Calculated properties

When orthorhombic HfTa2C3 (Immm) (pH: 1) is calculated with a Pourbaix diagram (r²SCAN, with tabulated energies of ions and oxides), the driving force to decompose in water at pH 1 and 0.3 V is 2.49 eV per atom, the share of its atoms other than O and H that dissolve or leave as gas at pH 1 and 0.3 V is 50 % and the volume of the solids with oxygen that it turns into at pH 1 and 0.3 V, over its own is 1.7.